Computed values

(110)-oriented AuNiSb surface (F-43m), 8.5 Å film
functional: PBEsol+DMFT
electronic heat capacity coefficient γ: 5.301 mJ/(mol K²)

Ca4Bi6O13 (Amm2)
functional: r2SCAN
isochoric heat capacity (50 K): 120 J/(mol K)
isochoric heat capacity (100 K): 255 J/(mol K)
isochoric heat capacity (200 K): 416 J/(mol K)
isochoric heat capacity (298 K): 488 J/(mol K)
isochoric heat capacity (600 K): 547 J/(mol K)
isochoric heat capacity (1000 K): 564 J/(mol K)
experiment: heat capacity 504.1 J/(mol K) (298.15 K)

CsBrF6 (R-3)
functional: r2SCAN
vibrational entropy (50 K): 53.6 J/(mol K)
vibrational entropy (100 K): 116.8 J/(mol K)
vibrational entropy (200 K): 211.2 J/(mol K)
vibrational entropy (298 K): 277.6 J/(mol K)
vibrational entropy (600 K): 407.2 J/(mol K)
vibrational entropy (1000 K): 506.4 J/(mol K)

SrAl3B (P4mm)
functional: PET-MAD, harmonic, on a structure that the potential relaxed and DFT didn't
ratio of the lowest phonon gap's upper edge to its lower (1 if there is no gap) by a learned potential: 1.04
zero-point energy by a learned potential: 53.5 meV per atom
vibrational entropy at 298 K by a learned potential: 123.0 J/(mol K)

Pd9CuAu2 (P4/mmm)
functional: r2SCAN
energy above hull: 1 meV/atom
cohesive energy: 4.03 eV/atom
states at Fermi level: 1.21 per eV per atom
unenhanced Sommerfeld coefficient: 34.1 mJ/(mol K²)
density: 12.98 g/cm³
formation energy with spin-orbit coupling: -0.062 eV/atom

Fe4AlGe (C2/m)
functional: r2SCAN
energy above hull: 39 meV/atom
cohesive energy: 4.46 eV/atom
states at Fermi level: 0.42 per eV per atom
unenhanced Sommerfeld coefficient: 5.94 mJ/(mol K²)
density: 7.20 g/cm³

CaLaPt10 (Pmmm)
functional: r2SCAN
energy above hull: 0.0 meV/atom
cohesive energy: 5.95 eV/atom
states at Fermi level: 0.64 per eV per atom
unenhanced Sommerfeld coefficient: 18.2 mJ/(mol K²)
density: 16.01 g/cm³
formation energy with spin-orbit coupling: -0.685 eV/atom

Pd7Se4 (P21212)
functional: r2SCAN
isochoric heat capacity (50 K): 101 J/(mol K)
isochoric heat capacity (100 K): 195 J/(mol K)
isochoric heat capacity (200 K): 250 J/(mol K)
isochoric heat capacity (298 K): 263 J/(mol K)
isochoric heat capacity (600 K): 272 J/(mol K)
isochoric heat capacity (1000 K): 273 J/(mol K)

CaLaIr4Si4 (P4/mmm)
functional: r2SCAN
energy above hull: 4 meV/atom
cohesive energy: 6.39 eV/atom
states at Fermi level: 0.31 per eV per atom
unenhanced Sommerfeld coefficient: 7.4 mJ/(mol K²)
density: 10.26 g/cm³
formation energy with spin-orbit coupling: -1.052 eV/atom

trigonal BaSi2 (P-3m1)
functional: PET-OMAD-S (machine-learned potential)
lowest optical phonon at the zone centre (negative if imaginary): 140.3 cm⁻¹
mean linear thermal expansion coefficient at 300 K: 10.34 10⁻⁶/K
thermal expansion coefficient across the c axis at 300 K: 11.22 10⁻⁶/K
thermal expansion coefficient along the c axis at 300 K: 8.583 10⁻⁶/K
mean Grüneisen parameter at 300 K: 1.018
heat capacity at constant pressure at 300 K: 68.97 J/(mol K)
experiment: BaSi2 (Pnma): linear thermal expansion coefficient 8.2 10⁻⁶/K (293 to 923 K)

ZrMoSe3Te (P3m1), +1.5% shear strain between [1-100] and [0001]
functional: PBEsol+DMFT
electronic heat capacity coefficient γ: 5.082 mJ/(mol K²)

Sc2InS4 (C2/m)
functional: r2SCAN, quasi-harmonic to first order, at constant pressure, with the electrons' part, if any
heat capacity at constant pressure at 300 K by r2SCAN: 158.9 J/(mol K)

NbAs2 (C2/m)
functional: PBEsol+DMFT at 600 K with a fixed double counting, paramagnetic
paramagnet's gap by DMFT: 0.0 eV
mass enhancement by DMFT: 1.06
electronic heat capacity coefficient γ by DMFT, per formula unit: 0.6 mJ/(mol K²)
instantaneous local moment by DMFT: 1.711 μB
lasting local moment by DMFT: 0.05 μB
experiment: band gap 0 eV (a metal, no gap), Sommerfeld coefficient 0.45 mJ/(mol K²) (from the specific heat, on a single crystal)

USiAsO (Pmmn)
functional: r2SCAN
energy above hull: 300 meV/atom
cohesive energy: 5.39 eV/atom
states at Fermi level: 0.30 per eV per atom
unenhanced Sommerfeld coefficient: 2.80 mJ/(mol K²)
density: 8.10 g/cm³
formation energy with spin-orbit coupling: -1.439 eV/atom

amorphous In16As7Se55Te22
functional: r2SCAN+rVV10
remark: a learned potential made the glass
vibrational entropy at 300 K: 5.40 k_B per atom
zero-point energy: 22.2 meV/atom

La6FeIn2 (I4/mmm)
functional: r2SCAN
energy above hull: 54 meV/atom
cohesive energy: 3.97 eV/atom
states at Fermi level: 0.74 per eV per atom
unenhanced Sommerfeld coefficient: 15.66 mJ/(mol K²)
density: 6.53 g/cm³

AgTe2Se4 (P-1)
functional: r2SCAN+rVV10
energy above hull: 65 meV/atom
cohesive energy: 2.69 eV/atom
states at Fermi level: 0.38 per eV per atom
unenhanced Sommerfeld coefficient: 6.23 mJ/(mol K²)
density: 6.01 g/cm³
formation energy with spin-orbit coupling: 0.023 eV/atom

Ti3PtN (Imma)
functional: r2SCAN
energy above hull: 0.0 meV/atom
cohesive energy: 6.26 eV/atom
states at Fermi level: 0.55 per eV per atom
unenhanced Sommerfeld coefficient: 6.45 mJ/(mol K²)
density: 8.59 g/cm³
formation energy with spin-orbit coupling: -1.361 eV/atom

FeCo2Pt6 (C2/m)
functional: r2SCAN
energy above hull: 43 meV/atom
cohesive energy: 5.54 eV/atom
states at Fermi level: 0.67 per eV per atom
unenhanced Sommerfeld coefficient: 14.22 mJ/(mol K²)
density: 17.42 g/cm³
formation energy with spin-orbit coupling: -0.170 eV/atom

beta-TiFeH (Pmma)
functional: r2SCAN
energy above hull: 124 meV/atom
cohesive energy: 4.15 eV/atom
states at Fermi level: 0.39 per eV per atom
unenhanced Sommerfeld coefficient: 2.76 mJ/(mol K²)
density: 5.94 g/cm³

La2ScRh4Sn3 (P-4m2)
functional: r2SCAN
energy above hull: 78 meV/atom
cohesive energy: 5.20 eV/atom
states at Fermi level: 0.67 per eV per atom
unenhanced Sommerfeld coefficient: 15.9 mJ/(mol K²)
density: 8.33 g/cm³
formation energy with spin-orbit coupling: -0.860 eV/atom

Ba2PtAuAs2 (P-6m2)
functional: r2SCAN+rVV10
energy above hull: 12 meV/atom
cohesive energy: 4.52 eV/atom
states at Fermi level: 0.26 per eV per atom
unenhanced Sommerfeld coefficient: 3.66 mJ/(mol K²)
density: 8.58 g/cm³
formation energy with spin-orbit coupling: -1.089 eV/atom

Sc12Co6Cu (Im-3)
functional: r2SCAN
energy above hull: 93 meV/atom
cohesive energy: 4.37 eV/atom
states at Fermi level: 0.73 per eV per atom
unenhanced Sommerfeld coefficient: 32.9 mJ/(mol K²)
density: 4.49 g/cm³

HfTiCu4 (Cmmm)
functional: r2SCAN
energy above hull: 43 meV/atom
cohesive energy: 4.56 eV/atom
states at Fermi level: 0.27 per eV per atom
unenhanced Sommerfeld coefficient: 3.78 mJ/(mol K²)
density: 9.45 g/cm³
formation energy with spin-orbit coupling: -0.120 eV/atom

Sc3CuO (Cmcm)
functional: r2SCAN
vibrational entropy (50 K): 8.0 J/(mol K)
vibrational entropy (100 K): 35.0 J/(mol K)
vibrational entropy (200 K): 92.0 J/(mol K)
vibrational entropy (298 K): 134.5 J/(mol K)
vibrational entropy (600 K): 217.0 J/(mol K)
vibrational entropy (1000 K): 279.5 J/(mol K)

CaGa2Al2 (I4/mmm)
functional: r2SCAN
energy above hull: 0.0 meV/atom
cohesive energy: 3.39 eV/atom
states at Fermi level: 0.31 per eV per atom
unenhanced Sommerfeld coefficient: 3.65 mJ/(mol K²)
density: 3.94 g/cm³

Zr3PdNi3Bi4 (Pm)
functional: PBEsol+DMFT
electronic heat capacity coefficient γ: 14.84 mJ/(mol K²)

scheelite-type ErCrO4
functional: r2SCAN+U
isochoric heat capacity (50 K): 16.8 J/(mol K)
isochoric heat capacity (100 K): 47.4 J/(mol K)
isochoric heat capacity (200 K): 88.8 J/(mol K)
isochoric heat capacity (298 K): 111.0 J/(mol K)
isochoric heat capacity (600 K): 136.8 J/(mol K)
isochoric heat capacity (1000 K): 144.6 J/(mol K)

Mg2ZrZn (Pmma)
functional: r2SCAN
energy above hull: 71 meV/atom
cohesive energy: 2.74 eV/atom
states at Fermi level: 0.40 per eV per atom
unenhanced Sommerfeld coefficient: 3.80 mJ/(mol K²)
density: 4.28 g/cm³

NiAs-type TiSb (P63/mmc)
functional: r2SCAN
vibrational entropy (50 K): 7.0 J/(mol K)
vibrational entropy (100 K): 22.8 J/(mol K)
vibrational entropy (200 K): 49.6 J/(mol K)
vibrational entropy (298 K): 67.8 J/(mol K)
vibrational entropy (600 K): 101.6 J/(mol K)
vibrational entropy (1000 K): 126.8 J/(mol K)

La3AgZn2 (P4/mmm)
functional: r2SCAN
energy above hull: 0.0 meV/atom
cohesive energy: 3.25 eV/atom
states at Fermi level: 0.89 per eV per atom
unenhanced Sommerfeld coefficient: 12.54 mJ/(mol K²)
density: 6.75 g/cm³

Y2PtCu4Ga3 (P-4m2)
functional: r2SCAN
energy above hull: 111 meV/atom
cohesive energy: 4.30 eV/atom
states at Fermi level: 0.50 per eV per atom
unenhanced Sommerfeld coefficient: 11.7 mJ/(mol K²)
density: 8.25 g/cm³
formation energy with spin-orbit coupling: -0.495 eV/atom